LaPdAs [P-6m2]
functional: hybrid DFT (HSE06)
computed electronic band gap: 0.0 eV

LiTiRhSi [F-43m]
functional: DFT-PBEsol
computed electronic band gap: 1.0 eV

Tl3OsF8 [P6_3mc]
functional: hybrid DFT (HSE06)
computed electronic band gap: 1.7 eV

Sc5PtIn4 [P4/mmm]
functional: DFT (r2SCAN)
computed electronic band gap: 0.0 eV

C7H15ClN2O [P2_1]
functional: hybrid DFT (HSE06)
computed electronic band gap: 6.7 eV

Y2O2(O2) [P-3m1]
functional: hybrid DFT (HSE06)
computed electronic band gap: 4.8 eV

SrP15 [P-1]
functional: r2SCAN+rVV10
computed electronic band gap: 0.0 eV

sulvanite Cu3NbS4 [P-43m]
functional: DD-r2SCANH with spin-orbit coupling
computed electronic band gap: 2.9 eV

C10H14N2O8P2Zn2 [P2_1/c]
functional: hybrid DFT (HSE06)
computed electronic band gap: 4.2 eV

Y6ZnSe4 [Cmcm]
functional: hybrid DFT (HSE06)
computed electronic band gap: 0.0 eV

LiCa2AsO [P4/mmm], at the lattice parameters of LiCa2PO
functional: hybrid DFT (HSE06)
computed electronic band gap: 1.0 eV

TiGeNbTe4 [P-1]
functional: r2SCAN+rVV10
computed electronic band gap: 0.0 eV

YPd2Al3 [P6/mmm], +1.5% biaxial strain in the (10-10) plane
functional: DFT (r2SCAN)
computed electronic band gap: 0.0 eV

pyrite-type RhO2
functional: hybrid DFT (HSE06)
computed electronic band gap: 0.0 eV

C13H15Cl4N3O2Sn [P-1]
functional: r2SCAN+rVV10
computed electronic band gap: 2.5 eV

Ba3NiRu2Ir3As6 [F222]
functional: hybrid DFT (HSE06)
computed electronic band gap: 0.0 eV

FrScSe2 [R-3m], at the lattice parameters of FrLuSe2
functional: MS0
computed electronic band gap: 2.0 eV

In4SeS [Amm2]
functional: hybrid DFT (HSE06)
computed electronic band gap: 0.0 eV

Sr3Au4Sn4 [Immm]
functional: DFT (r2SCAN)
computed electronic band gap: 0.0 eV

Ca3Al2N4 [C2/m]
functional: hybrid DFT (HSE06)
computed electronic band gap: 2.5 eV

BeCdZn2Se4 [R3m]
functional: hybrid DFT (HSE06)
computed electronic band gap: 2.1 eV

RbKC2 (010) [Pnma], 5.7-Å-thick slab
functional: hybrid DFT (HSE06)
computed electronic band gap: 3.4 eV

BaSnS3 [Cmcm]
functional: hybrid DFT (HSE06)
computed electronic band gap: 0.9 eV

zircon-type TiSiO4
functional: hybrid DFT (HSE06)
computed electronic band gap: 4.4 eV

C7H17Br2MnNO4 [P2_1]
functional: hybrid DFT (HSE06)
computed electronic band gap: 5.1 eV

Te [P3_121], uniaxially strained by +1% along [0001], zero transverse strain
functional: mBJ
computed electronic band gap: 0.7 eV
observed: unstrained Te (P3121): band gap = 0.33 eV

KRb5Ag2Br4 [C2/m]
functional: hybrid DFT (HSE06)
computed electronic band gap: 2.3 eV

Cs2SnBrI3 [Immm]
functional: GW (G0W0 from HSE06)
computed electronic band gap: 2.1 eV

CuPtSe2 [P2/m]
functional: r2SCAN+rVV10
computed electronic band gap: 0.0 eV

Ca3S2Se [P-3m1]
functional: B3LYP
computed electronic band gap: 3.6 eV

NaCa5O6 [C2/m]
functional: hybrid DFT (HSE06)
computed electronic band gap: 0.0 eV

RbPI6 [C2/m]
functional: hybrid DFT (HSE06)
computed electronic band gap: 0.0 eV